DFT results

compound & symmetry & case & method & remark & result & measured \\
\hline
CuPd2Mg & Fm-3m, no. 225 & - & r2SCAN & - & palladium 4d occupation number per atom 9.6; Pd 4d-band center vs. E_F (occupied states) -3.03 eV; copper 3d occupation number per atom 9.8; Cu 3d-band center vs. E_F (occupied states) -2.25 eV & - \\
In2Nb5Ti4 & C2/m, no. 12 & - & r2SCAN & - & unscreened free-carrier plasma energy ħω_p 2.98 eV; smallest principal value of unscreened ħω_p 2.13 eV; energy of the lowest plasmon mode 18.35 eV; −ε_1/ε_2 at 633 nm 0.14; solar absorptance α_s (opaque) 38 %; luminous transmittance T_lum for a 10 nm thin film 20 % & - \\
amorphous AlYSiOx (Al:Y:Si = 54:24:22) & - & - & r2SCAN+rVV10 & a learned potential made the glass & density 3.464 g cm⁻³; modulus of elasticity 114.456 GPa; average cation coordination number 4.900; average bond length 1.935 Å; energy of formation from the elements -3.314 eV per atom & - \\
MnFe2Ti3P6O24 & P1, no. 1 & - & r2SCAN+U & - & stiffness coefficient c24 -13.5 GPa; stiffness coefficient c25 -3.6 GPa; stiffness coefficient c26 -20.7 GPa; stiffness coefficient c34 -6.6 GPa; stiffness coefficient c35 -14.5 GPa; stiffness coefficient c36 -5.8 GPa & - \\
MgCu2SiTe4 & Amm2 & - & r2SCAN & - & V/N 28.0 A^3/atom & - \\
LaSrBa2S4 & P2/m, no. 10 & - & r2SCAN+rVV10 & - & Drude plasma frequency 3.15 eV; RMS Fermi velocity 6.52 ×10⁵ m/s; product of electrical resistivity ρ and carrier mean free path λ 32.5 ×10⁻¹⁶ Ω m²; ħω_p,min 2.94 eV; ω_p,max 3.26 eV; electrical resistivity times electron mean free path (ρ·λ) for transport along the best axis 30.3 ×10⁻¹⁶ Ω m² & - \\
Fe2Al & Cmcm & - & r2SCAN + spin-orbit coupling & - & anisotropy constant K 0.39 MJ/m³; magnetic anisotropy energy (MAE) 0.045 meV per magnetic atom; magnetocrystalline anisotropy field μ₀H_A 0.62 T; magnetic hardness parameter √(K/(μ₀M_s²)) 0.45; upper bound on (BH)_max 468 kJ/m³; spin contribution to the magnetization 1.57 T & - \\
Bi2Ag2S3Cl2 & P-1, no. 2 & - & r2SCAN & - & calculated direct band gap 2.08 eV; calculated SOC-corrected band gap 1.51 eV & - \\
AgMnY2C & P4/mmm, no. 123 & - & r2SCAN & - & volume-normalised absorption cross-section of a small spherical particle in water over 400–700 nm 20 μm²/μm³; volume-normalised absorption cross-section of a small spherical particle in water over 700–1350 nm 9.0 μm²/μm³ & - \\
rock salt lead(II) telluride & - & +2.25% strain along the [110] axis, no transverse cell relaxation & r2SCAN & - & lowest Γ-point phonon frequency excluding acoustic modes (imaginary reported as negative) -33.57 cm-1 & - \\
Y3Si5 on Ga2AsSb(110) & - & - & r2SCAN & - & interfacial energy σ -0.10 J/m^2 & - \\
C17H13NO3 & P-1, no. 2 & - & r2SCAN+rVV10 & - & nearest-neighbour bond length d(C–H) 1.08 Å; nearest-neighbour bond length d(C–O) 1.22 Å; nearest-neighbour bond length d(C–N) 1.36 Å; NN C–C separation 1.38 Å & - \\
W4Mo2TaNb2 & C2/m, no. 12 & - & r2SCAN+D3(BJ) & doubtful: it includes the strain energy of another functional's geometry & heat of formation -0.08 eV per atom & - \\
YRh2IrGa4 & R-3m & - & r2SCAN & - & volume-normalised absorption cross-section of a small spherical particle in water over 400–700 nm 17 μm²/μm³; volume-normalised absorption cross-section of a small spherical particle in water over 700–1350 nm 5.6 μm²/μm³ & - \\
GaIr4Y2Si3 & P-4m2, no. 115 & - & r2SCAN & - & electric field gradient V_zz at Y 4.25 ×10²¹ V/m²; electric field gradient asymmetry η at the yttrium nucleus 0.01; electric field gradient V_zz at Ga -2.31 ×10²¹ V/m²; electric field gradient asymmetry η at the gallium nucleus 0.00; magnitude of the Ga quadrupole coupling constant 9.54 MHz; highest nuclear quadrupole resonance frequency of gallium 4.77 MHz & - \\
Mg3GeN3 & R-3, no. 148 & - & r2SCAN & - & a-axis lattice thermal conductivity at 300 K (r2SCAN, phonon BTE) 5.88 W/mK; BTE-calculated b-direction phonon thermal conductivity κ_ph at 300 K in r2SCAN 5.88 W/mK; c-axis κ_lat at 300 K from first-principles Boltzmann transport (r²SCAN) 5.01 W/mK; phonon mean free path at which the normalized cumulative κ_L reaches 0.5 (BTE with r2SCAN, T = 300 K) 56.3 nm; direction-averaged phonon thermal conductivity of the isotopically pure crystal at 300 K from the Boltzmann transport equation with r2SCAN 5.64 W/mK; r2SCAN BTE 4ph share of heat-carrying phonon scattering at T = 300 K 4.7 % & - \\
IrRuBaAs2 & - & slab cut parallel to the (100) plane, approximately 8 Å thick, with Cu on the outermost Ru sites & HSE06 & - & calculated bandgap 0.00 eV & - \\
CaNi2Ga5 & Immm & - & r2SCAN & - & mean Ca Bader volume 14.3 Å³; mean Ni Bader volume 15.7 Å³; mean Ga Bader volume 17.1 Å³ & - \\
amorphous GaSe (atomic ratio Ga:Se = 30:70) & - & - & r2SCAN+rVV10 & a learned potential made the glass; this method failed its lab check; its conductivities tend to be low & 100 K thermal conductivity by the Allen-Feldman (AF) method 0.154 W/mK; 150 K thermal conductivity by the Allen-Feldman (AF) method 0.166 W/mK; 200 K thermal conductivity by the Allen-Feldman (AF) method 0.170 W/mK; 250 K thermal conductivity by the Allen-Feldman (AF) method 0.173 W/mK; 400 K thermal conductivity by the Allen-Feldman (AF) method 0.176 W/mK; 500 K thermal conductivity by the Allen-Feldman (AF) method 0.176 W/mK & - \\
Mg3Cd2O6H2 & P-3m1, no. 164 & - & r2SCAN + spin-orbit coupling & - & VB spin splitting 0.00 meV; linear-in-k valence-band spin-splitting parameter 0.00 eV Å; CB spin splitting 0.00 meV; spin-splitting strength α in the conduction band 0.00 eV Å & - \\
C11H8AgN5O3 & P-1, no. 2 & - & r2SCAN+rVV10 & - & average Ag Bader charge 0.70 e; average C Bader charge 0.21 e; average O Bader charge -0.58 e; average N Bader charge -0.41 e; average H Bader charge 0.10 e & - \\
anatase TiO2 & I41/amd & +1% uniaxial strain along [110] & PBEsol & - & V/N 11.3 A^3/atom & unstrained TiO2 (I41/amd): volume = 11.36 Å³/atom (diffraction) \\
Ru3UB2 & P6/mmm, no. 191 & - & r2SCAN & - & imaginary dielectric function ε_2 (interband only) at 3 eV 20; imaginary dielectric function ε_2 (interband only) at 5 eV 9.5 & - \\
Bi4GeSe7 & P-3m1 & - & r2SCAN+rVV10 & - & distance to the convex hull 16 meV/atom; cohesive energy of the solid 3.15 eV per atom; density 7.25 g cm⁻³; SOC-corrected formation energy -0.305 eV per atom & - \\